Simulation summary

Mn<sub>2</sub>Pd<sub>9</sub>Te in P4/mmm
functional: r2SCAN meta-GGA
elastic constant (C11): 202 GPa
elastic constant (C12): 138 GPa
elastic constant (C13): 134 GPa
elastic constant (C33): 188 GPa
elastic constant (C44): 56.7 GPa
elastic constant (C66): 68.4 GPa

ordered In<sub>0.75</sub>Al<sub>0.25</sub>Sb in I-42m
functional: r2SCAN+rVV10
volume: 33.1 Å³/atom

Ca2AgIrO6 in P1
functional: r2SCAN meta-GGA
energy above hull: 57 meV/atom
cohesive energy: 4.78 eV/atom
density: 6.11 g/cm³
formation energy with spin-orbit coupling: -1.670 eV/atom

HoZn<sub>3</sub> in Pnma
functional: r2SCAN meta-GGA
electrons per atom (filled shells, Ho 5d): 2.9
band centre from the Fermi level (filled shells, Ho 5d): -2.07 eV
electrons per atom (filled shells, Zn 3d): 9.9
band centre from the Fermi level (filled shells, Zn 3d): -7.34 eV

MgSc<sub>2</sub>In(110) in Pmmm, film thickness 10.3 Å
functional: r2SCAN+SOC
surface energy: 1.16 J/m2

TiPd<sub>7</sub>Cu<sub>4</sub> in P-3m1
functional: r2SCAN meta-GGA
absorption of a small sphere in water (400 to 700 nm): 15 μm²/μm³
absorption of a small sphere in water (700 to 1350 nm): 3.7 μm²/μm³

CsRbSnF4 in I4mm
functional: r2SCAN+rVV10
energy above hull: 69 meV/atom
cohesive energy: 3.97 eV/atom
density: 4.30 g/cm³
formation energy with spin-orbit coupling: -2.734 eV/atom

SrH<sub>2</sub>GeO<sub>2</sub>BrCl in Cm
functional: r2SCAN meta-GGA
mean distance from the Ge site to its 3 nearest neighbours: 2.083 Å

Hf<sub>2</sub>Ni<sub>9</sub>Ga in P4/mmm
functional: r2SCAN meta-GGA
states at the Fermi level per eV per atom of its element (Hf 5d): 0.088
states at the Fermi level per eV per atom of its element (Ni 3d): 0.45
states at the Fermi level per eV per atom of its element (Ga 4s): 0.018
states at the Fermi level per eV per atom of its element (Ga 4p): 0.073

Ba<sub>3</sub>Sn<sub>2</sub>S<sub>7</sub> in I4/mmm
functional: PET-OMat-S (machine-learned potential)
volume: 27.4 Å³/atom
expt.: Ba3Sn2S7 (P21/c): volume 28.70 Å³/atom (diffraction)

Ba<sub>2</sub>InGaS<sub>5</sub> in Cmc2<sub>1</sub>, temperature: 300 K
functional: r2SCAN+rVV10
cubic forces at classical thermal displacements percent of harmonic: 20
four phonon percent of heat carrying phonons scattering: 21
tunnelling percent of conductivity: 24

BiSb<sub>3</sub>Se<sub>6</sub> in P2<sub>1</sub>/m, temperature: 300 K
functional: r2SCAN+rVV10
median speed (heat carriers along the worst direction): 0.53 km/s
median lifetime (heat carriers along the worst direction): 3.1 ps

InAlO<sub>3</sub> in C2/m
functional: HSE06+D3(BJ)
remark: without LO-TO splitting
top optical phonon: 804 cm-1

rock-salt YP
functional: r2SCAN+rVV10
bulk modulus: 92 GPa

sulvanite Cu<sub>3</sub>NbS<sub>4</sub>, F<sub>S</sub>
functional: HSE06 hybrid DFT
transition level above valence band (+1/0): 1.63 eV
transition level below conduction band (+1/0): 1.00 eV
transition level above valence band (0/-1): 2.62 eV
transition level below conduction band (0/-1): 0.00 eV

TiSnPtS<sub>6</sub> in R3, under biaxial strain of +2.4% in the (0001) plane, other dimensions fixed
functional: HSE06+D3(BJ)
calculated smallest direct gap: 1.424 eV
energy relative to the unstrained cell: 12.27 meV/atom
mean in-plane stress, positive in tension: 4.030 GPa